IrPtSnSiSb in P21, no spin; r2SCAN+rVV10; density 11.34 g/cm³; cohesive energy 5.49 eV/atom; states at Fermi level 0.32 per eV per atom
amorphous Al₅₀N₅₀, hydrogen interstitial defect; hybrid DFT (HSE06) (remark: this method failed its lab check in oxides; a learned potential made the glass; the carrier often lies away from the defect); standard deviation over sites of the transition level above valence band (+1/0) 0.40 eV; standard deviation over sites of the transition level above valence band (0/-1) 0.52 eV
In₃Pd₂Sc₃ in P6̄2m, neutral vacant scandium site; DFT (r2SCAN); change of the net moment by a vacancy 0.00 μB
AlCrMg₁₄ in Amm2; DFT (r2SCAN); field gradient Vzz (Cr) 0.78 ×10²¹ V/m²; field gradient's asymmetry (Cr) 0.19; quadrupole coupling size (Cr) 2.83 MHz; highest NQR line (Cr) 1.42 MHz; field gradient Vzz (Al) -0.39 ×10²¹ V/m²; field gradient's asymmetry (Al) 0.36
ZnSr₂AsPO₈ in R3m; DFT (r2SCAN); calculated band gap 2.90 eV
I4/mmm Ba2PbO4(001) on P63mc BeO(10-10); r2SCAN+rVV10; work of separation 1.47 J/m²; shortest distance across 1.66 Å; interface dipole -2.78 eV
CoFeB2 in Amm2; MACE-MPA-0 (machine-learned potential); formation energy -0.35 eV per atom
Al₂GaBP₄ in P3m1, biaxial ε∥ = +0.5%, (0001) plane; DFT (PBEsol); volume 18.2 Å³ per atom
amorphous Al43Hf26La17Sc14 oxide; DFT (r2SCAN) (remark: a learned potential made the glass); static dielectric constant 16.667
RbCoCl3 in P63/mmc; hybrid DFT (HSE06); electronic permittivity 2.94; refractive index 1.72; birefringence 0.073; reflectance below the gap 0.069; electronic polarisability 11.6 Å³ per formula unit [experimental value: refractive index = 1.74 (at 589 nm, along c, grain immersion in white light)]
Ga₄Mg₈Sr in I4/mmm; DFT (r2SCAN); interband ε2 (3 eV) 9.2; interband ε2 (5 eV) 2.2
Bi₂Rb₄O₅ in Cm; r2SCAN shifted to the HSE06 gap; refractive index at 589 nm (along a) 1.82; refractive index at 589 nm (perpendicular to the ab plane) 1.88; refractive index at 589 nm (along b) 1.91
Sn₂Au₃AgPd₆ in Cm; DFT (LDA); density of states within about 0.4 eV of the Fermi level 0.310 states/eV per atom
Ga₂Au₄MgLa in R3̄m; DFT (r2SCAN); reflectance (450 nm) 55 %; reflectance (550 nm) 61 %; reflectance (633 nm) 67 %; reflectance (650 nm) 69 %
magnesium pyrosulfate (MgS₂O₇) in P1̄, nitrogen on the oxygen site, 2i position, fractional coordinates 0.22, 0.52, 0.86; r2SCAN with HSE06 band edges; zero phonon line (electron capture at charge 0) 4.87 eV; relaxation energy (electron capture at charge 0) 1.39 eV; mean phonon energy (electron capture at charge 0) 97 meV; lower bound on the Huang Rhys factor (electron capture at charge 0) 14.3; classical barrier to nonradiative capture (electron capture at charge 0) 2.18 eV; emission peak if radiative (electron capture at charge 0) 3.48 eV
Bi₂Ag₂O₂SeS in P4mm, holes; HSE06 with spin–orbit coupling; Seebeck coefficient at 300 K (doping 1e+18 per cm³) 523 μV/K; Seebeck coefficient at 300 K (doping 1e+19 per cm³) 328 μV/K; Seebeck coefficient at 300 K (doping 1e+20 per cm³) 161 μV/K; Seebeck coefficient at 300 K (doping 1e+21 per cm³) 80 μV/K